{"compound": "AlAs2In4N3", "space_group": "Cm", "system": "-2% uniaxial strain along [010]", "method": "PBEsol", "V/N [Å^3/atom]": 18.3}
{"compound": "Ti3Ni4P4", "space_group": "Pm", "method": "r2SCAN", "ρλ product along the least favorable axis [×10⁻¹⁶ Ω m²]": 98.3}
{"compound": "CuIn3P2Te2", "space_group": "P-4m2", "system": "nitrogen-for-tellurium substitution, in the growth that favours it most", "method": "r2SCAN+rVV10 with HSE06 band edges", "remark": "further charges may be stable", "formation energy with the Fermi level at midgap [eV]": 2.81}
{"compound": "CaO8P2Zr", "space_group": "I-4m2", "method": "a hybrid's calculation of manganese's light (HSE06 ΔSCF on r2SCAN+U's structure, scaled to measurement)", "photon energy of Mn(II) emission [eV]": 2.45}
{"compound": "Cu2SnTe3(010)/InGaZnO4(11-20) junction", "method": "r2SCAN+rVV10", "shortest interfacial contact distance [Å]": 1.97, "interfacial dipole [eV]": -0.133}
{"compound": "GaI4V", "space_group": "P2/m", "method": "HSE06", "theoretical Eg (direct) [eV]": 0.78}
{"compound": "Co4Ge3Nb4Si", "space_group": "P-43m", "method": "r2SCAN", "remark": "doubtful: it includes the strain energy of another functional's geometry", "ΔHf [eV/atom]": -0.53}
{"compound": "L21 FeGaNi2 (111) surface", "system": "terminated by Ni over Ga and, on the other side, terminated by Fe over Ni", "method": "r2SCAN", "surface energy averaged over both terminations [J/m^2]": 2.10, "isotropic part of the mean tensile surface stress [N/m]": 1.4}
{"compound": "c-AsB", "system": "-2% uniaxial strain along [001]", "method": "r2SCAN", "elastic strain energy [meV per atom]": 4.587, "uniaxial stress (+ tensile, − compressive) [GPa]": -5.259}
{"compound": "Ca2RhRu3Si4", "space_group": "P-4m2", "method": "r2SCAN", "N(EF) [per eV per atom]": 0.45}
{"compound": "AtCa2N", "space_group": "R-3m", "method": "r2SCAN", "average vibrational frequency of the calcium atoms [cm^-1]": 184, "average vibrational frequency of the nitrogen atoms [cm^-1]": 318, "average vibrational frequency of the astatine atoms [cm^-1]": 68}
{"compound": "Fe3LaSi2", "space_group": "P63/mmc", "method": "r2SCAN", "avg. Bader vol. (La) [Å³]": 22.8, "avg. Bader vol. (Fe) [Å³]": 13.1, "avg. Bader vol. (Si) [Å³]": 18.0}
{"compound": "Ba2GdO6Ru", "space_group": "Fm-3m", "method": "HSE06", "theoretical Eg (direct) [eV]": 2.32}
{"compound": "CuN4Zr6", "space_group": "Cmcm", "method": "r2SCAN", "ρλ product along the least favorable axis [×10⁻¹⁶ Ω m²]": 25.4}
{"compound": "MoNi3", "space_group": "Pmmn", "method": "r2SCAN", "density of states within about 0.2 eV of the Fermi energy [states/eV per atom]": 0.734, "G_VRH [GPa]": 98.46, "modulus of elasticity (Hill average) [GPa]": 261.7, "Poisson's ratio (Hill)": 0.329, "longitudinal acoustic velocity (polycrystalline average) [km/s]": 6.285, "speed of sound (shear waves, polycrystal) [km/s]": 3.172}
{"compound": "Al2Co4GaMn", "space_group": "Pmmm", "method": "PET-OMat-S (machine-learned potential)", "V/N [Å^3/atom]": 11.7}
{"compound": "AlGa4In2", "space_group": "Cmmm", "method": "r2SCAN", "Ga 4p orbital occupancy per atom": 1.8, "occupied Ga 4p band center relative to the Fermi level [eV]": -4.30, "Al 3p orbital occupancy per atom": 1.9, "occupied Al 3p band center relative to the Fermi level [eV]": -4.81}
{"compound": "AlCo5La12", "space_group": "C2/m", "method": "r2SCAN", "slope of ln(magnetic moment) vs. ln(volume)": 2.48}
{"compound": "Al2CrS4", "space_group": "I-4", "method": "r2SCAN", "remark": "without LO-TO splitting", "highest phonon wavenumber at q = 0 (without LO–TO splitting) [cm^-1]": 451}
{"compound": "C16H12Br2N4O2", "space_group": "P-1", "method": "r2SCAN+rVV10", "theoretical Eg (direct) [eV]": 1.20}
{"compound": "BeO4Zn3", "space_group": "I-42m", "method": "r2SCAN", "remark": "signs depend on the cell's orientation", "e14 [C/m²]": -0.75, "e36 [C/m²]": -0.69}
{"compound": "AuGeN2V4", "space_group": "P-6m2", "method": "r2SCAN", "avg. Bader vol. (V) [Å³]": 9.2, "avg. Bader vol. (Au) [Å³]": 21.4, "avg. Bader vol. (Ge) [Å³]": 18.8, "avg. Bader vol. (N) [Å³]": 10.0}
{"compound": "AlZn3", "space_group": "P4/mmm", "system": "neutral zinc monovacancy (next to 4 Al and 8 Zn), 32-atom cell, Al-rich", "method": "LDA", "remark": "doubtful: it includes the strain energy of another functional's geometry", "ΔEf [eV]": 0.48}
{"compound": "Cl3KTc", "space_group": "C2/c", "method": "r2SCAN+rVV10", "G [GPa]": 11.5, "Young's modulus E [GPa]": 29.4, "Poisson ratio": 0.28, "D_calc [g/cm³]": 3.29, "inverse volume compressibility [GPa]": 20.6, "A^U": 2.3}
{"compound": "ClOSc", "space_group": "Pmmn", "system": "oxygen monovacancy", "method": "r2SCAN+rVV10 with HSE06 band edges", "no-phonon line energy for electron trapping by the defect in charge state +2 [eV]": 3.25, "structural relaxation energy after a defect of charge +2 captures an electron [eV]": 0.99, "mean phonon energy ħω for electron capture at q = +2 [meV]": 50, "lower-bound estimate of the Huang–Rhys parameter S for electron trapping in charge state +2": 19.8, "classical electron capture barrier ΔEb (initial charge +2) [eV]": 1.29, "peak emission energy Eem for electron capture at charge +2 (if radiative) [eV]": 2.26}
{"compound": "Ca3Se2Te", "space_group": "Fddd", "method": "r2SCAN", "V/N [Å^3/atom]": 28.2}
{"compound": "AgCl8Na6", "space_group": "Fm-3m", "method": "r2SCAN", "Re(ε) at 633 nm": 2.9, "dielectric loss factor ε″ at 633 nm wavelength": 1.4}
{"compound": "amorphous In0.64Zn0.36Ox", "method": "r2SCAN+rVV10", "remark": "a learned potential made the glass", "harmonic specific heat at 100 K [J g⁻¹ K⁻¹]": 0.184, "harmonic specific heat at 150 K [J g⁻¹ K⁻¹]": 0.263, "harmonic specific heat at 200 K [J g⁻¹ K⁻¹]": 0.323, "harmonic specific heat at 250 K [J g⁻¹ K⁻¹]": 0.365, "harmonic specific heat at 300 K [J g⁻¹ K⁻¹]": 0.394, "harmonic specific heat at 400 K [J g⁻¹ K⁻¹]": 0.430}
{"compound": "NaCuZrTeSe2", "space_group": "Cmcm", "method": "r2SCAN", "interband part of Im ε(ω) at a photon energy of 3 eV": 4.6, "interband part of Im ε(ω) at a photon energy of 5 eV": 8.3}
{"compound": "NdO8Rb3V2", "space_group": "P-3m1", "method": "r2SCAN", "me* (∥ ab) [m0]": 1.2, "electron effective mass me* along the c direction [m0]": 3.0}
{"compound": "MoRe3O8", "space_group": "P2", "method": "r2SCAN", "D_calc [g/cm³]": 10.34, "energy relative to the most stable decomposition products [meV per atom]": 4, "crystal binding energy relative to isolated atoms [eV/atom]": 5.95, "DOS(EF) [per eV per atom]": 0.27}
{"compound": "CdTe2Zn", "space_group": "Cm", "method": "r2SCAN + SOC", "Seebeck coefficient α at 600 K without doping [uV/K]": -734, "Seebeck coefficient α at 900 K without doping [uV/K]": -480}